Calculated properties

Task: estimate the r2SCAN+U result for CoLi6Cl8 (space group Fm-3m, cubic).
Answer: magnetic moment 0.00 Bohr magnetons per atom

Q: What does AM05 give for L12-ordered PtFe3?
A: The magnetic moment is 2.06 Bohr magnetons per atom.
In the lab, it shows a saturation moment per atom of 2.15 μB.

Q: What does r²SCAN give for Ni12MoSb3 (space group P4/mmm, tetragonal)?
A: The magnetic moment is 0.17 Bohr magnetons per atom.

Q: What does r2SCAN+U give for double perovskite MoLa2LiO6?
A: The magnetic moment is 0.10 Bohr magnetons per atom.

Q: What does r²SCAN give for V5Mn2Zn3 (space group Pmm2)?
A: The magnetic moment is 0.07 Bohr magnetons per atom.

Q: What does r2SCAN0 give for Re2Rb4O9 (space group P1, triclinic)?
A: The magnetic moment is 0.00 Bohr magnetons per atom.

Q: What does HSE06 give for U2SOTe2 (space group P-4m2, tetragonal) (SL with (m, n) = (1, 1))?
A: The magnetic moment is 0.67 Bohr magnetons per atom.

Q: What does r2SCAN+U give for MoLa3O7 (space group P2_12_12_1, orthorhombic)?
A: The magnetic moment is 0.00 Bohr magnetons per atom.

Q: What does r²SCAN give for Fe5Sn2Si (space group Cmmm) (remark: not the ground state; doubtful: it relaxed to a cell whose proportions differ from the given one's by over 8%)?
A: The magnetic moment is 1.21 Bohr magnetons per atom.

Task: estimate the r2SCAN+rVV10 result for C9H16ClCuNO8 (space group P-1, triclinic).
Answer: magnetic moment 0.03 Bohr magnetons per atom

Task: estimate the PBEsol+U result for gadolinium(III) oxide (space group R-3c, rhombohedral).
Answer: magnetic moment 2.80 Bohr magnetons per atom

Task: estimate the r2SCAN+U result for Ca3ZnMnO6 (space group R-3c).
Answer: magnetic moment 0.00 Bohr magnetons per atom

Task: estimate the r2SCAN+U result for namansilite (MnNaSi2O6).
Answer: magnetic moment 0.40 Bohr magnetons per atom

Q: What does HSEsol give for VCa2O4 (space group Pbam, orthorhombic)?
A: The magnetic moment is 0.14 Bohr magnetons per atom.

Task: estimate the r2SCAN+U result for URbO3 (space group Pm-3m, cubic).
Answer: magnetic moment 0.00 Bohr magnetons per atom

Task: estimate the r²SCAN result for Al2PtIrNi2Zr2 (space group P-4m2, tetragonal).
Answer: magnetic moment 0.00 Bohr magnetons per atom